[PBEsol+DMFT] RhAlBr6 (C2): computed E_gap = 2.02 eV
[r2SCAN+rVV10] ilmenite-type MgGeO₃ (R-3), under uniaxial strain of +1% in the [0001] direction: computed E_gap = 4.81 eV; vs experiment: unstrained MgGeO3 (Pbca): optical gap 5.68 eV (polycrystal, 295 K, diffuse reflectance)
[LDA] Ga₃BN₂P₂ (P-4m2): computed E_gap = 0.26 eV
[PBEsol+D3] SrLaAuSTe2 (Cmcm): computed E_gap = 0.78 eV
[HSE06] RbIBrF (R3m): computed E_gap = 2.94 eV
[r2SCAN+rVV10] β-Mg3As2 (P-3m1): computed E_gap = 1.38 eV; vs experiment: Mg3As2 (cubic, Ia-3): band gap 2.6 eV
[HSEsol] Al₃Co₂ (P-3m1): computed E_gap = 0.00 eV
[HSE06] Ni6InAs (P4/mmm): computed E_gap = 0.00 eV